crystal, space group, case, functional, remark, result, experiment
BaSc2P2, P-3m1, -, r2SCAN+rVV10, -, quadrupole coupling size (Sc) 6.59 MHz; highest NQR line (Sc) 1.34 MHz; field gradient Vzz (P) 1.48 ×10²¹ V/m²; field gradient's asymmetry (P) 0.05, -
wurtzite zinc monosulfide, -, "Li substituting for Zn, at the allowed chemical potentials that minimize its formation energy", r2SCAN with HSE06 band edges, further charges may be stable, formation energy with Fermi level at valence band top (charge +1) 1.34 eV; formation energy with Fermi level at valence band top (charge 0) 1.32 eV; formation energy with Fermi level at valence band top (charge -1) 1.51 eV, -
ZrNiRhPt, Pmmm, -, r²SCAN, -, reflectance (450 nm) 61 %; reflectance (550 nm) 60 %; reflectance (633 nm) 56 %; reflectance (650 nm) 55 %, -
BaNbSbO6, P-31c, W substituting for Sb, DD-RSH-CAM, further charges may be stable, transition level above valence band (+1/0) 4.69 eV; transition level below conduction band (+1/0) 1.25 eV; transition level above valence band (0/-1) 5.68 eV; transition level below conduction band (0/-1) 0.26 eV, -
BaF4, P2_1/m, -, r2SCAN shifted to the HSE06 gap, -, refractive index at long wavelengths 2.16; electronic permittivity 4.67; birefringence at long wavelengths 1.589; birefringence at 589 nm 2.262; onset of direct absorption at 1 per μm 3.13 eV, -
alpha-Bi2SeO5, Aem2, "(001) biaxial strain, ε = +1.5%", r2SCAN+D3(BJ), -, lowest optical phonon at the zone centre (negative if imaginary) 15.00 cm⁻¹, -
Zn(0001) (P6_3/mmc) on top of La2BiO2(101) (I4/mmm), -, -, r2SCAN+rVV10, -, work of separation 0.877 J/m²; shortest distance across 2.08 Å; contact potential 2.32 eV, -
Au (gold), -, "(111) biaxial strain, ε = +1.5%", LDA, -, volume 16.7 Å³ per atom, "unstrained Au (Fm-3m): volume = 16.88 Å³/atom (293 K, diffraction)"